DFT (PBEsol) predicts that NaIF6 [R-3] (remark: without LO-TO splitting) has a highest-frequency Γ mode without LO–TO splitting of 561 1/cm.
r2SCAN meta-GGA predicts that Al2 Cu1 Fe1 Pt2 Ti2 [P-4m2, tetragonal] has a titanium 3d density of states at the Fermi energy per eV per titanium atom of 0.78, an iron 3d density of states at the Fermi energy per eV per iron atom of 0.85, a platinum 5d density of states at the Fermi energy per eV per platinum atom of 0.23, a copper 3d density of states at the Fermi energy per eV per copper atom of 0.14 and an aluminum 3p density of states at the Fermi energy per eV per aluminum atom of 0.21.
r2SCAN meta-GGA gives Bi1 K1 O4 Ti1 [P2_1/c, monoclinic] a potassium electric field gradient (Vzz) of 0.95 ×10²¹ V/m², an asymmetry parameter η of the K EFG tensor of 0.30, a magnitude of e²qQ/h at the K site of 1.38 MHz, a highest nuclear quadrupole resonance frequency of potassium of 0.702 MHz, a bismuth electric field gradient (Vzz) of -33.0 ×10²¹ V/m² and an asymmetry parameter η of the Bi EFG tensor of 0.31.
r²SCAN with HSE06 band edges gives a Rb vacancy (VRb) in beta-RbSmMo2O8 (Δμ at the growth limit of lowest defect ΔHf) (remark: further charges may be stable) an E_f(q = +1, EF = E_VBM) of 2.77 eV, an E_f(q = 0, EF = E_VBM) of 1.99 eV and an E_f(q = -1, EF = E_VBM) of 3.25 eV.
HSE06 hybrid DFT predicts that C9H10N4S2 [P-1] has a calculated Eg (direct) of 4.24 eV and a calculated band gap with SOC of 4.21 eV.
DFT (PBEsol) gives Ni1 Si4 Zr1 [R-3m, rhombohedral] (remark: without LO-TO splitting) a highest-frequency Γ mode without LO–TO splitting of 417 1/cm.
r2SCAN meta-GGA gives La2 Pt3 Si4 Zn1 [P-4m2, tetragonal] a g(EF) of 0.34 per eV per atom.
r2SCAN meta-GGA predicts that Sr2SnO4 (distrontium stannate) [Pbam, orthorhombic] (remark: without LO-TO splitting) has a highest-frequency Γ mode without LO–TO splitting of 604 1/cm.
r²SCAN+D3(BJ)-ATM predicts that a N dopant on an O site (NO) (4-fold site) in Ba1 O8 Se2 Sr1 [R-3, rhombohedral] (with 3.12% nitrogen) has a total magnetization of the cell of 1 μ_B and a highest spin magnetic moment among all atomic sites of 0.624 μ_B.
r²SCAN+rVV10 gives ScSe(100) [Fm-3m]/Rb2O(100) [Fm-3m] a shortest interfacial contact distance of 3.42 Å and an interface dipole (ID) of 1.98 eV.
r2SCAN meta-GGA gives Al8 Co1 Sc2 [P4/mmm, tetragonal] a volume of 16 Å^3/atom.
r²SCAN+rVV10 predicts that amorphous La48Al23Si19Hf10 oxide (remark: a learned potential made the glass) has a mass per unit volume of 5.437 g/cm3, a modulus of elasticity in tension of 95.628 GPa, an average cation coordination number of 5.771, an average bond length of 2.224 Å and a formation energy of -3.528 eV per atom.
r2SCAN meta-GGA gives Ba2PdCmO6 [Fm-3m, cubic] a highest nuclear quadrupole resonance frequency of oxygen of 2.23 MHz.
In experiments on Re (P63/mmc), the bulk modulus is 360 GPa (hexagonal close-packed, ultrasonic). PBEsol, Reuss's bound at 300 K, on the crystal relaxed again in that predicts that hcp rhenium has a K0 of 383 GPa.
r2SCAN meta-GGA predicts that Fr1 Nb1 O8 P2 [C2/m, monoclinic] has an average Bader charge of Fr of 0.94 e, an average Bader charge of Nb of 3.03 e, an average Bader charge of P of 3.89 e and an average Bader charge of O of -1.47 e.
SevenNet-0 (machine-learned potential) gives Pb3 Se4 Zn1 [I-42m, tetragonal] (at the lattice parameters of Hg3ZnSe4) a lowest optical-branch frequency at the BZ center (negative for an imaginary mode) of -54.86 1/cm.